Computed values

compound  space group  case  method  remark  result  measured
rhombohedral NaHg6F12  R-3  -  r²SCAN  -  electric field gradient V_zz at Na 1.09 ×10²¹ V/m²; asymmetry parameter of the electric field gradient at Na 0.00; Na NQCC (absolute value) 2.73 MHz; highest nuclear quadrupole resonance frequency of sodium 1.37 MHz  -
orthorhombic TmRhGe (100) surface  Pnma  top layer half a layer of Tm, then Rh  r²SCAN  -  direction-averaged surface stress (tensile positive) 1.6 N/m  -
TmTaO4  P2/c  -  r2SCAN shifted to the HSE06 gap  -  589 nm refractive index for polarization 15° off the c-axis 2.03; refractive index along the b axis at 589 nm 2.05; 589 nm refractive index along an indicatrix axis inclined at 21° to a 2.14  -
Y3Zn8In  R3m  -  r²SCAN  -  interband ε_2 at 3 eV 9.6; interband ε_2 at 5 eV 7.0  -
tetragonal In2GaF5  P4/mmm  -  r²SCAN  -  m_h (∥ ab) 1.3 m₀; hole mass parallel to the c-axis 1.0 m₀  -
IrMg–amorphous Al2O3 interface  -  -  r²SCAN  a learned potential made the glass  Φ_m,vac (separated metal slab) 3.27 eV; rigid work of separation 2.12 J/m²  -
triclinic CsGd(CO3)2  P-1  -  r²SCAN  -  stiffness coefficient c44 27.8 GPa; stiffness coefficient c55 30.7 GPa; stiffness coefficient c66 20.3 GPa; stiffness coefficient c14 -8.8 GPa; stiffness coefficient c15 4.2 GPa; stiffness coefficient c16 1.6 GPa  -
orthorhombic La2RhCu  Amm2  -  r²SCAN  -  resistivity × MFP, worst axis 19.3 ×10⁻¹⁶ Ω m²  -
Cu2ZnGeTe4 (001) [I-4] deposited on BN (100) [F-43m]  -  -  r2SCAN+rVV10  -  work of separation W_sep 1.20 J/m²; smallest cross-interface atomic separation 1.92 angstrom; interface dipole (ID) 0.21 eV  -
HfPd2Au6  C2/m  -  r²SCAN  -  stiffness coefficient c11 194 GPa; stiffness coefficient c12 147 GPa; stiffness coefficient c13 131 GPa; stiffness coefficient c22 205 GPa; stiffness coefficient c23 145 GPa; stiffness coefficient c33 198 GPa  -
orthorhombic BaSrMnTe3  Cmcm  -  r2SCAN+rVV10  -  magnetic moment per atom 0.0 Bohr magnetons per atom  -
Ir (100) [Fm-3m] deposited on Ba2ZnN2 (001) [I4/mmm], coincidence cell 2  -  -  r2SCAN+rVV10  this method failed a lab check: work of separation  work of separation W_sep 1.46 J/m²  -
rhombohedral Na3Cr3SnSe8  R-3m  -  r²SCAN  -  effective valence band density of states (300 K) 9.8e+19 per cm³; E(VB) − E(VB−1) in the spin channel of the valence-band maximum 0.00 eV; absolute energy difference between the majority- and minority-spin VBMs 0.10 eV  -
monoclinic Pt3GaSi2  P21/m  -  r²SCAN  -  interband ε_2 at 0.5 eV 53; interband ε_2 at 0.75 eV 49; interband ε_2 at 1 eV 40; interband ε_2 at 1.25 eV 27; interband ε_2 at 1.5 eV 21; interband ε_2 at 2 eV 19  -
EuZnSi  P63/mmc  -  r²SCAN  metallic, and in good metals electrons carry most of the heat  K/G 1.23; longitudinal wave speed c_L 4.48 km s⁻¹; transverse wave speed c_T 2.80 km s⁻¹; average acoustic velocity 3.08 km s⁻¹; Debye temperature (Θ_D) 327 K; κ_min 0.71 W m-1 K-1  -
tetragonal Bi2O2Te  I4/mmm  -  r2SCAN+rVV10  -  calculated density 9.54 g cm⁻³; decomposition energy (negative if stable) -30 meV/atom; atomisation energy per atom 3.64 eV/atom  -
monoclinic Tl3TeI  C2/m  -  LDA  -  conduction-band effective mass 0.24 m₀  -
HfV2Mo  Immm  -  r²SCAN  -  electric field gradient V_zz at Hf -11.8 ×10²¹ V/m²; asymmetry parameter of the electric field gradient at Hf 0.11; Hf NQCC (absolute value) 963 MHz; highest nuclear quadrupole resonance frequency of hafnium 206 MHz; electric field gradient V_zz at V 0.59 ×10²¹ V/m²; asymmetry parameter of the electric field gradient at V 0.88  -
tetragonal ordered Cs0.5Rb1.5S  P-4m2  -  GGA-PBEsol  -  conduction-band effective mass 0.34 m₀  -
tetragonal Zr2Ti5Co2Ni  P4/mbm  -  r²SCAN  -  number of 3d electrons per nickel atom in filled states 8.8; occupied Ni 3d band centre relative to E_F -2.60 eV  -
RuAl2 (111) [Fddd] deposited on YNiBi (110) [F-43m]  -  -  r2SCAN+rVV10  -  work of separation W_sep 1.98 J/m²; smallest cross-interface atomic separation 2.33 angstrom; interface dipole (ID) 0.626 eV  -
tetragonal NaMgBN2  I-4m2  under uniaxial strain of -2.25% in the [001] direction  GGA-PBEsol  -  lowest zone-centre optic mode frequency (negative when imaginary) 167.2 cm⁻¹; relative permittivity ε_r (electronic contribution, averaged over directions) 3.111; directionally averaged long-wavelength refractive index 1.764; optical birefringence (extraordinary minus ordinary) 0.229  -
orthorhombic Pd4Zn  Fdd2  -  r²SCAN  -  Pd 4d projected DOS at the Fermi level (states/eV per Pd atom) 1.18; Zn 3d projected DOS at the Fermi level (states/eV per Zn atom) 0.007  -
Ti6TaSn  Amm2  -  r²SCAN  -  average Bader charge of Ti 0.62 e; average Bader charge of Ta -2.04 e; average Bader charge of Sn -1.70 e  -
orthorhombic TaO2  Pbca  -  r²SCAN  -  mean atomic volume 12 Å³ per atom  TaO2 (I41/a): volume = 11.31 Å³/atom (diffraction)
trigonal KPbGaF6  P312  -  HSE  -  calculated E_g 5.7 eV  -
IrTa–amorphous SiO2 interface  -  -  r2SCAN with HSE06 band edges  a learned potential made the glass; doubtful  hole injection barrier 5.001 eV  -
trigonal Bi4In2S9  P-3c1  CB electrons  HSE06 with spin–orbit coupling  -  thermopower at 600 K for a doping level of 1e+18 cm⁻³ -471 uV/K; thermopower at 600 K for a doping level of 1e+19 cm⁻³ -278 uV/K; thermopower at 600 K for a doping level of 1e+20 cm⁻³ -121 uV/K; thermopower at 600 K for a doping level of 1e+21 cm⁻³ -60 uV/K  -
hexagonal SrRh6As4  P-6m2  -  r²SCAN  -  interband ε_2 at 0.5 eV 44; interband ε_2 at 0.75 eV 36; interband ε_2 at 1 eV 20; interband ε_2 at 1.25 eV 20; interband ε_2 at 1.5 eV 23; interband ε_2 at 2 eV 21  -
orthorhombic CsNpCuPo3  Cmcm  -  r2SCAN+rVV10  -  number of 3d electrons per copper atom in filled states 9.8; occupied Cu 3d band centre relative to E_F -2.10 eV; number of 6p electrons per polonium atom in filled states 4.5; occupied Po 6p band centre relative to E_F -1.96 eV  -
Ca4YSe5  I4/m  -  r2SCAN+rVV10  -  DOS at the Fermi level 0.25 per eV per atom  -
non-crystalline Hf18.18N18.18O45.45Si18.18  -  hydrogen dopant on an oxygen site, averaged over sites  r²SCAN  the same calculation in HSE06 failed its lab check in oxides; a learned potential made the glass  (1+/0) thermodynamic transition level above the valence band edge 2.92 eV; (0/1-) thermodynamic transition level above the valence band edge 2.04 eV; (1+/1-) thermodynamic transition level above the valence band edge 2.48 eV  -